## half-Heusler ScNiSb (space group F-43m), +0.5% biaxial strain in the (111) plane
AM05 results
effective mass of electrons: 0.86 m_0

## orthorhombic indium(I) iodide (space group Cmcm)
PET-OMAD-S (machine-learned potential) results
remark: without LO-TO splitting
highest phonon wavenumber at q = 0 (without LO–TO splitting): 88 cm-1

## rhombohedral Li4BN2Cl (space group R-3m)
DFT (r2SCAN) results
computed direct band gap: 2.85 eV

## Mn2SiO4 (space group I-42d)
r2SCAN+U results
ρ: 3.88 g/cm3
lab value: Mn2SiO4 (tephroite, Pnma): density 4.1 g/cm³

## triclinic MgCrO4·5H2O (space group P-1)
r2SCAN+rVV10, at 0 K, by one route results
spontaneous electric polarisation (Ps): 0.0 μC cm⁻²

## ReNF4 (space group I4)
r2SCAN+rVV10 results
ρ: 5.72 g/cm3
E_coh per atom: 4.58 eV atom⁻¹

## vacancy-ordered double perovskite potassium hexabromopalladate(IV), start: r²SCAN
GW (G0W0@r2SCAN) results
computed energy band gap: 2.02 eV

## gallium arsenide, 6 GPa
DFT (r2SCAN) results
V/N: 21.2 Å3/atom
lab value: GaAs (F-43m) at ambient pressure: volume 22.59 Å³/atom (diffraction)

## hexagonal TaIr3 intermetallic (space group P63/mmc)
DFT (r2SCAN) results
V/N: 14.8 Å3/atom
lab value: TaIr3 (Pm-3m): volume 14.70 Å³/atom (diffraction)

## orthorhombic Al3AsSb2 (space group Imm2), (001) in-plane biaxial strain of -1%
DFT-PBE results
lowest zone-center optical phonon frequency (negative if imaginary): 64.34 cm-1

## NiO2 (space group Pa-3)
r2SCAN+rVV10 results
magnetic moment: 0.00 μB per atom

## trigonal Pb3SSeTe (space group P3m1)
DFT-PBEsol results
remark: doubtful
harmonic average of the effective mass of holes over crystal directions: 0.104 m_0

## gamma-stannous fluoride, (001) slab, 8.2 Å thin film
hybrid DFT (HSE06) results
computed direct band gap: 5.290 eV

## cubic titanium carbide, 9 GPa
MEAM (force field) results
remark: without LO-TO splitting
highest phonon wavenumber at q = 0 (without LO–TO splitting): 687 cm-1

## tetragonal B2NP (space group P-4m2), (001) in-plane biaxial strain of -1.5%
DFT (r2SCAN) results
harmonic average of the effective mass of holes over crystal directions: 0.294 m_0
strain energy: 6.883 meV/atom
average of the two in-plane principal stresses (tension taken as positive): -8.404 GPa

## trigonal zinc titanium nitride (space group P3m1)
hybrid DFT (HSE06) results
computed energy band gap: 2.15 eV

## Lu2SbI2 (space group P-3m1)
r2SCAN+rVV10 results
magnetic moment: 0.00 μB per atom

## hexagonal Zr2Se (zirconium selenide) (space group P63/mmc)
r2SCAN+D4 results
V/N: 21.8 Å3/atom
lab value: Zr2Se (Pnnm): volume 19.98 Å³/atom (diffraction)

## Lu2Sn2O7 (space group Fd-3m), temperature: 300
DFT (r2SCAN) results
largest eigenvalue of κ_lat (r2SCAN, phonon BTE, T = 300 K): 2.25 W m⁻¹ K⁻¹
direction-averaged phonon thermal conductivity of the isotopically pure crystal at 300 K from the Boltzmann transport equation with r2SCAN: 2.26 W m⁻¹ K⁻¹
τ_4ph⁻¹/τ_tot⁻¹ for heat-carrying modes (r2SCAN-BTE, T = 300 K): 16 %
Λ50 at 300 K (phonon BTE, r2SCAN): 16.5 nm

## monoclinic NaBiO2 (sodium bismuth oxide) (space group C2/c)
DFT (r2SCAN) results
ρ: 7.06 g/cm3
signed distance to the hull of all other phases (positive above): -19 meV/atom
E_coh per atom: 3.74 eV atom⁻¹

## tetragonal TaNi3 intermetallic (space group P4/mmm), spin-unpolarized
DFT (r2SCAN) results
computed energy band gap: 0.00 eV

## ZrTiSe4S2 (space group Pm)
vdW-DF-cx results
area-normalized exfoliation energy: 24.4 meV/Å²

## rhombohedral MnMo2O4 (manganese molybdenum oxide) (space group R-3m), gap: HSE06, wavelength: 589, thickness: 500
an independent-particle absorption spectrum (r2SCAN+U, shifted to HSE06's gap) results
computed blueshift of the optical absorption onset from the electronic band gap: 0.55 eV
refractive index at 589 nm: 2.34
Δn at 589 nm: 0.060

## hexagonal Ga2TeSe (space group P63mc), isolated sheet, layer count 3
r2SCAN+D3(BJ) results
cleavage energy Ecl: 0.27 J/m^2

## trigonal Nb2CSe2 (space group P-3m1)
r2SCAN+D4 results
enthalpy of formation: -0.93 eV atom⁻¹

## tetragonal ZrHfCN (space group P4/mmm)
DFT (r2SCAN) results
bulk modulus B: 257 GPa

## spinel CdAl2O4 (space group Fd-3m), temperature: 300, carriers: holes, doping: 19
AMSET in r2SCAN with spin-orbit coupling results
p-type Seebeck coefficient S (10¹⁹ cm⁻³, 300 K, AMSET): 502 μV K⁻¹

## lithium fluoride
DFT-PBEsol results
low-frequency dielectric constant: 8.7
lab value: static permittivity 9.3 (NaCl structure, single crystal, 298 K)

## Ti3Sb (space group Pm-3n)
RPBE results
computed energy band gap: 0.00 eV
lab value: band gap 0 eV (a metal, no gap)

## monoclinic CoBa2Si2O7 (space group C2/c)
r2SCAN+U results
computed direct band gap: 3.97 eV

## triclinic Co9Se8 (cobalt selenide) (space group P1)
DFT (r2SCAN) results
ρ: 5.92 g/cm3
E_coh per atom: 3.87 eV atom⁻¹
D(EF): 0.167 per eV per atom

## RbNiF4 (space group P-62m)
r2SCAN+U results
computed energy band gap: 1.05 eV